DFT results

| crystal | space group | system | experiment | theory | remark | result |
|---|---|---|---|---|---|---|
| Sn2TeS6 | P-31m | electrons | - | HSE06 with spin–orbit coupling | - | S (900 K, doping 1e+18 cm⁻³) -725 μV K⁻¹; S (900 K, doping 1e+19 cm⁻³) -529 μV K⁻¹; S (900 K, doping 1e+20 cm⁻³) -332 μV K⁻¹; S (900 K, doping 1e+21 cm⁻³) -146 μV K⁻¹ |
| amorphous SiO2/largely crystalline HfO2 with an oxide layer of 75% Ge and 25% Ti | - | - | - | r2SCAN with HSE06's opening | a learned potential made the glass | calculated bandgap (slab calculation) 4.497 eV |
| AcYNa<sub>2</sub>S<sub>4</sub> | P2/m | - | - | r2SCAN+rVV10 | - | splitting of the top two valence bands 0.00 eV |
| Ru<sub>2</sub>LaSiP | I4mm | - | - | r2SCAN | - | first-neighbor distance r(Ru–P) 2.34 angstrom; first-neighbor distance r(Ru–Si) 2.37 angstrom; first-neighbor distance r(La–Ru) 3.23 angstrom |
| Sn<sub>3</sub>PtBa<sub>2</sub> | Fmmm | - | - | r2SCAN | - | intensity reflection coefficient at 450 nm 37 %; intensity reflection coefficient at 550 nm 42 %; intensity reflection coefficient at 633 nm 43 %; intensity reflection coefficient at 650 nm 44 % |
| Cs2HfI6 | Fm-3m | - | - | r2SCAN+rVV10 | - | average Cs vibrational frequency ω<sub>av</sub> 43 cm-1; average Hf vibrational frequency ω<sub>av</sub> 105 cm-1; average I vibrational frequency ω<sub>av</sub> 74 cm-1 |
| BaSrAuP | F-43m | electrons | - | HSE06 with spin–orbit coupling | - | S (900 K, doping 1e+18 cm⁻³) -470 μV K⁻¹; S (900 K, doping 1e+19 cm⁻³) -427 μV K⁻¹; S (900 K, doping 1e+20 cm⁻³) -238 μV K⁻¹; S (900 K, doping 1e+21 cm⁻³) -90 μV K⁻¹ |
| TaI<sub>2</sub>Cl<sub>2</sub> | Immm | substitutional O impurity at the Cl site | - | r2SCAN+rVV10 with HSE06 band edges | - | charge-state transition level (0/+) referenced to the VBM 0.54 eV; charge-state transition level (0/+) under the CBM 1.46 eV; charge-state transition level (−/0) referenced to the VBM 1.17 eV; charge-state transition level (−/0) under the CBM 0.83 eV |
| Ni<sub>3</sub>Ir<sub>3</sub>Ge<sub>2</sub>Si | P-62m | - | - | HISS+SOC | - | calculated bandgap 0.00 eV |
| cesium tetrachlorocuprate | Pnma | - | refractive index = 1.676 (at 589 nm, greatest principal value) | r2SCAN+rVV10 shifted to the HSE06 gap | - | static index of refraction (electronic only) 1.69; ion-clamped dielectric constant 2.86; 589 nm refractive index 1.75; optical anisotropy Δn in the long-wavelength limit 0.057; refractive-index anisotropy at 589 nm 0.115; direct optical absorption onset E<sub>onset</sub> at 1 μm⁻¹ 2.59 eV |
| Mn2AuN | P63/mmc | - | - | r2SCAN | - | mean atoms-in-molecules (AIM) charge on Mn 1.17 e; mean atoms-in-molecules (AIM) charge on Au -0.71 e; mean atoms-in-molecules (AIM) charge on N -1.62 e |
| MnNi6Zn3 | P21/m | - | - | r2SCAN | - | net spin moment 0.57 μB per atom |